First-principles data

We ran TM on MnMo₃S₈ (space group R3̄m) and found that its D(E) averaged from about 0.4 eV below to about 0.4 eV above EF is 0.549 states/eV per atom, its spin polarization near EF is 15.60 % and its highest spin moment of any atom is 2.595 Bohr magnetons.

When CsH₂PO₄ (space group P2₁) is calculated with r²SCAN (remark: signs depend on the cell's orientation), the piezoelectric modulus e14 is 0.00 C/m2, the piezoelectric modulus e16 is -0.02 C/m2, the piezoelectric modulus e21 is -0.02 C/m2, the piezoelectric modulus e22 is -0.01 C/m2, the piezoelectric modulus e23 is -0.10 C/m2 and the piezoelectric modulus e25 is 0.01 C/m2.

We ran r²SCAN on RbLaIn₂Cl₆ (space group R3) (under biaxial strain of +1.6% in the (101̄0) plane) and found that its min. optical phonon freq. at Γ (imag. as negative) is 32.18 cm-1, its direction-averaged optical dielectric constant is 3.049 and its zero-frequency electronic refractive index (directional average) is 1.746.

When CaAuMnSi₂ (space group I4̄m2) is calculated with MACE-MPA-0 (machine-learned potential), the min. optical phonon freq. at Γ (imag. as negative) is 99.60 cm-1.

We ran r²SCAN+rVV10 on Ge₂Se₃ (space group R3̄m) and found that its square root of the per-axis mean-square displacement (MSD) of Ge at 0 K is 0.047 Å and its square root of the per-axis mean-square displacement (MSD) of Se at 0 K is 0.044 Å.

We ran r²SCAN on Ba₃AlO₄ (space group I4/mcm) (remark: the magnetic order is undecided) and found that its net magnetization is 0.10 μ_B/atom.

We ran r²SCAN on SrPdAuSi2 (space group I-4m2) (+2.4% uniaxial strain along [110]) (remark: without LO-TO splitting) and found that its maximum zone-center phonon frequency (no LO-TO splitting) is 342 cm-1.

When BaHf0.5Ti0.5O3/SrSnO3 on BaHf0.5Ti0.5O3(001) is calculated with a dielectric-dependent hybrid + spin-orbit coupling (remark: this method failed a lab check: barrier for electrons), the Ec(SrSnO₃) - Ec(BaHf₀.₅Ti₀.₅O₃) is -0.620 eV.

When Fe₃Pt₂ (space group P4/mmm) is calculated with r²SCAN, the Fe 3d orbital occupancy per atom is 6.6, the iron 3d band centre (filled states only, Fermi level at zero) is -3.15 eV, the Pt 5d orbital occupancy per atom is 9.0 and the platinum 5d band centre (filled states only, Fermi level at zero) is -3.84 eV.

We ran DD-RSH-CAM on ordered Na₀.₅Li₀.₅MgBN₂ (space group C222) and found that its calculated E_gap is 4.97 eV.

We ran r²SCAN + spin-orbit coupling on holes in ScAl₂F₉ (space group P3̄m1) and found that its Seebeck coefficient α for a doping density of 1e+18/cm³ at 600 K is 861 uV/K, its Seebeck coefficient α for a doping density of 1e+19/cm³ at 600 K is 663 uV/K, its Seebeck coefficient α for a doping density of 1e+20/cm³ at 600 K is 464 uV/K and its Seebeck coefficient α for a doping density of 1e+21/cm³ at 600 K is 265 uV/K.

We ran HSE on C₃₀H₂₄O₄P₂ (space group P1̄) and found that its calculated E_gap is 4.80 eV.

We ran r²SCAN+rVV10 shifted to the HSE06 gap on NH₄F (space group P6₃mc) and found that its static refractive index n(0) is 1.32, its high-frequency dielectric constant is 1.74, its RI at 589 nm is 1.32, its zero-frequency electronic birefringence Δn(0) is 0.000, its 589 nm birefringence is 0.000 and its Abbe no. is 91. Experimentally, it has a refractive index of 1.315 (solid, at 589 nm).

We ran HSE on CuTaO₃ (space group C2/m) (temperature: 300) and found that its HSE06 lattice thermal conductivity κ_lat in the c direction at 300 K from the phonon Boltzmann equation is 4.74 W/(m·K).

When the (100) face of NbW₄Mo (space group C2/m) (15.5 Å thick layer) is calculated with GGA-PBEsol, the surface energy is 3.73 J/m2.

We ran HSE06 + spin-orbit coupling on the Ga₀.₂₅In₀.₇₅As/In₀.₅Al₀.₃₇₅Ga₀.₁₂₅As heterojunction, pseudomorphic on In₀.₅Al₀.₅As(001) and found that its Ec(In₀.₅Al₀.₃₇₅Ga₀.₁₂₅As) - Ec(In₀.₇₅Ga₀.₂₅As) is 0.483 eV, its Ev(In₀.₇₅Ga₀.₂₅As) - Ev(In₀.₅Al₀.₃₇₅Ga₀.₁₂₅As) is 0.276 eV, its calculated energy gap of Ga0.25In0.75As is 0.450 eV and its calculated energy gap of In₀.₅Al₀.₃₇₅Ga₀.₁₂₅As is 1.21 eV.

When Sr2P2Se6 (space group P21/c) is calculated with r²SCAN+rVV10, the band gap pressure coefficient is -4.3 meV/GPa, the calculated band-gap deformation potential dE_g/d ln V is 0.14 eV, the calculated volume deformation potential of the minimum direct band gap is 0.14 eV and the bulk modulus B is 33.1 GPa.

When Sr2SeS (space group P4/mmm) is calculated with r²SCAN+rVV10, the energy above the convex hull is 14 meV atom⁻¹, the cohesive energy of the solid is 4.84 eV per atom and the theoretical density is 4.12 g/cm³.

When holes in Ba3Y2O6 (space group I4/mmm) is calculated with r²SCAN + spin-orbit coupling, the Seebeck coefficient α for a doping density of 1e+18/cm³ at 300 K is 580 uV/K, the Seebeck coefficient α for a doping density of 1e+19/cm³ at 300 K is 382 uV/K, the Seebeck coefficient α for a doping density of 1e+20/cm³ at 300 K is 188 uV/K and the Seebeck coefficient α for a doping density of 1e+21/cm³ at 300 K is 91 uV/K.

We ran CHGNet 0.3.0+D3(BJ) (machine-learned potential) on sphalerite-type CdTe (under biaxial strain of +1% in the (111) plane) and found that its V/N is 34.6 Å^3/atom. In the lab, unstrained CdTe (F-43m) shows a volume of 34.01 Å³/atom (diffraction).

We ran r²SCAN on Ca₂RhSn₈ (space group P4/mmm) and found that its principal EFG component Vzz at the Ca site is 0.50 ×10²¹ V/m², its EFG asymmetry (Ca) is 0.00, its Ca quadrupolar coupling constant CQ (absolute value) is 0.489 MHz, its position of the highest-frequency peak in the calcium NQR spectrum is 0.105 MHz, its principal EFG component Vzz at the Rh site is 0.78 ×10²¹ V/m² and its EFG asymmetry (Rh) is 0.00.

We ran HISS on the (100) face of KEuPdO₃ (space group C2/m) (6.3 Å thick layer) and found that its surface electron affinity χ is 1.60 eV.

We ran optB88-vdW on CsCuS₆ (space group P1̄) and found that its V/N is 25.4 Å^3/atom. Measurements on it find a volume of 25.24 Å³/atom (diffraction).

We ran r²SCAN on HfSiGe₂O₈ (space group C2/m) and found that its theoretical density is 6.880 g/cm³, its avg. NN distance rNN is 1.843 Å, its lattice parameter along the a axis is 8.776 Å, its b-axis lattice constant is 5.899 Å, its unit cell dimension c is 4.476 Å and its conventional unit cell angle β is 91.74 °.